Computed values

Formula & Symmetry & System & Theory & Remark & Result & experiment \\
\hline
Ti$_2$CuZn$_3$ & Fmmm & - & DFT (r2SCAN) & - & volume 14.5 Å³/atom & - \\
pentahydrite (MgSO$_4$·5H$_2$O) & - & - & r²SCAN+rVV10 & - & bulk over shear modulus 2.15; longitudinal sound speed 5.78 km/s; transverse sound speed 3.10 km/s; mean sound speed 3.46 km/s; Debye temperature 508 K; minimum lattice thermal conductivity 1.6 W/(m K) & - \\
NaCa$_3$Ta$_4$N$_8$ & R$\bar{3}$m & uniaxial strain ∥ [11$\bar{2}$0]: -0.75% & DFT (r2SCAN) & - & lattice constant c 16.77 Å; density 8.517 g/cm³; mean distance to the nearest neighbour 2.219 Å; shortest distance from Na to its first shell of neighbours 2.444 Å; longest distance from Na to its first shell of neighbours 2.451 Å; mean transverse strain 0.147 % & - \\
monoclinic HfO$_2$ & P2$_1$/c & C on the O site neighboring a Li interstitial defect & hybrid DFT (HSE06) & C_O–Li_i(+5) may not be converged & metastable transition level above valence band (+6/+5) 1.08 eV; metastable transition level below conduction band (+6/+5) 4.60 eV; metastable transition level above valence band (+5/+4) 2.69 eV; metastable transition level below conduction band (+5/+4) 3.00 eV & - \\
BaCaPb & Pnma & at 300 K & DFT (r2SCAN) & - & lattice thermal conductivity within one 100 nm grain (a) 1.1 W/(m K); lattice thermal conductivity within one 100 nm grain (b) 1.6 W/(m K); lattice thermal conductivity within one 100 nm grain (c) 1.2 W/(m K) & - \\
Sr$_2$Cu$_2$ZrS$_5$ & C2/m & hole-type charge carriers & r²SCAN + spin-orbit coupling & The undoped crystal's own electrons and holes change the coefficient by 10 μV/K or more up to 10¹⁸ per cm³ at 300 K, up to 10¹⁹ at 600 K and up to 10²⁰ at 900 K, and the second set's often at heavier doping and lower temperature too. Those values, of which some even have their sign reversed, hang on the gap, and on giving electrons and holes the same relaxation time. r2SCAN usually makes a gap too narrow. HSE06 gives these bands a gap of 0.91 eV & Seebeck coefficient at 600 K (doping 1e+18 per cm³) -44 μV/K; Seebeck coefficient at 600 K (doping 1e+19 per cm³) 232 μV/K; Seebeck coefficient at 600 K (doping 1e+20 per cm³) 245 μV/K; Seebeck coefficient at 600 K (doping 1e+21 per cm³) 116 μV/K & - \\
Na$_8$GeAs$_4$ & Fd$\bar{3}$m & H interstitial defect, in the growth regime where the defect forms most readily & r²SCAN with HSE06 band edges & further charges may be stable & formation energy with Fermi level in mid gap 0.86 eV & - \\
amorphous Hf50Ba24Si18La8 oxynitride with 42% N & - & - & r²SCAN+rVV10 & a learned potential made the glass & Cahill-Pohl minimum thermal conductivity at 300 K 0.73 W/(m K); Cahill-Pohl minimum thermal conductivity at high temperature 0.79 W/(m K); longitudinal speed of sound 4.30 km/s; transverse speed of sound 2.24 km/s & - \\
MgHfZrPd (101) & P4mm & outermost layer Hf, subsurface Zr & DFT (r2SCAN) & - & work function 3.63 eV & - \\
Na$_5$ReO$_6$ & C2/m & - & DFT (r2SCAN) & - & net moment 0.00 μB/atom & - \\
CaMg2In8 & C2/m & - & DFT (r2SCAN) & - & states at the Fermi level 0.39 per eV per atom & - \\
Ag$_3$In$_2$Ga & Cmcm & - & DFT (r2SCAN) & - & mean Bader charge (Ag) -0.29 e; mean Bader charge (In) 0.35 e; mean Bader charge (Ga) 0.16 e & - \\
LiPd$_6$Si$_4$ & P$\bar{6}$m2 & - & DFT (r2SCAN) & - & plasma frequency 3.50 eV; rms Fermi velocity 5.52 ×10⁵ m/s; resistivity times mean free path 24.1 ×10⁻¹⁶ Ω m²; lowest plasma frequency 3.24 eV; highest plasma frequency 3.96 eV; resistivity times mean free path along best axis 18.9 ×10⁻¹⁶ Ω m² & - \\
MgZrO3 & R3c & at 600 K & DFT (r2SCAN) & - & frequency below which heat is carried (50%) 80 cm-1; frequency below which heat is carried (90%) 192 cm-1 & - \\
Rb$_2$SnClBr$_5$ & I4mm & - & DFT (PBEsol) & - & median energy of the optical transitions 7.473 eV & - \\
ScMnAl & Imma & - & DFT (r2SCAN) & - & nearest neighbours (Mn–Mn) 2.62 Å; nearest neighbours (Mn–Al) 2.65 Å; nearest neighbours (Sc–Al) 3.09 Å & - \\
La2YCu6 & P6/mmm & - & DFT (r2SCAN) & - & field gradient Vzz (La) 2.02 ×10²¹ V/m²; field gradient's asymmetry (La) 0.00; quadrupole coupling size (La) 10.0 MHz; highest NQR line (La) 2.15 MHz; field gradient Vzz (Y) -2.04 ×10²¹ V/m²; field gradient's asymmetry (Y) 0.00 & - \\
ScCu$_2$Zn$_2$Ga$_2$ & C2/m & - & DFT (r2SCAN) & - & resistivity times mean free path along worst axis 17.4 ×10⁻¹⁶ Ω m² & - \\
YF$_3$(001)/Pd(001) interface & - & - & r²SCAN+rVV10 & this method failed a lab check: a work of adhesion's change between two substrates & work of separation 0.78 J/m²; work of adhesion (at most twice the metal's surface energy) 0.78 J/m²; contact angle 129 degrees & - \\
In2SbAs & P-4m2 & - & hybrid DFT (HSE06) & - & calculated least direct gap 0.14 eV; calculated band gap with spin-orbit coupling 0.00 eV & InAs0.50Sb0.50 (alloy, zinc blende, F-43m): band gap 0.11 eV (film, 5 K, magneto-infrared transmission) \\
Ti$_2$Ru$_3$Sb$_2$ & R3m & - & DFT (r2SCAN) & - & highest phonon frequency 311 cm-1; highest longitudinal phonon frequency at gamma 308 cm-1; mean phonon frequency 192 cm-1; Debye temperature of the mean phonon frequency 369 K; widest phonon gap 0 cm-1; zero point energy 35.8 meV/atom & - \\
SrPd$_3$In$_3$ & P6$_3$/m & - & DFT (r2SCAN) & - & unscreened plasma energy of free electrons 3.67 eV; least unscreened plasma energy over polarisations 2.42 eV; lowest plasmon 7.74 eV; plasmonic quality −ε1/ε2 at 633 nm 0.75; sunlight absorbed by an opaque piece 33 %; daylight through a 10 nm film 33 % & - \\
Tl$_4$TiO$_4$ & I$\bar{4}$ & start: r²SCAN & GW (G₀W₀@r²SCAN) & - & calculated band gap 2.81 eV & - \\
Ti4Nb2In3N3 & C2/c & - & DFT (r2SCAN) & - & electrons per atom (filled shells, In 5p) 2.2; band centre from the Fermi level (filled shells, In 5p) -3.42 eV; electrons per atom (filled shells, N 2p) 4.1; band centre from the Fermi level (filled shells, N 2p) -5.98 eV & - \\